Simulation summary

Formula; Space group; System; Functional; Remark; Highest-frequency Γ mode without LO–TO splitting [1/cm]; experiment
nickel monoboride; Cmcm, orthorhombic; (001) plane strained biaxially by +3%, remaining dimensions unchanged; PET-MAD-S 1.6 (machine-learned potential); without LO-TO splitting; 702; -
HgMo3Te2Se4; P-6m2, hexagonal; -; r2SCAN+rVV10; without LO-TO splitting; 347; -
potassium tetraperoxoniobate; I-42m, tetragonal; -; r²SCAN; without LO-TO splitting; 911; highest zone-centre phonon 840 cm⁻¹ (powder, room-temperature Raman)
D022 titanium trialuminide; -; P = 6 GPa; PET-OMat-S (machine-learned potential); without LO-TO splitting; 372; -
L10 PtZn; P4/mmm, tetragonal; P = 5 GPa; GGA-PBEsol; without LO-TO splitting; 219; -
Ti2RuCu; P4mm, tetragonal; -; GGA-PBEsol; without LO-TO splitting; 304; -
rock salt calcium sulfide; -; P = 1 GPa; GGA-PBEsol; without LO-TO splitting; 239; CaS (Fm-3m) at ambient pressure: highest zone-centre phonon 229 cm⁻¹ (single crystal, infrared reflection)
Ba2CaCl6; P-62m, hexagonal; -; r2SCAN+rVV10; without LO-TO splitting; 243; -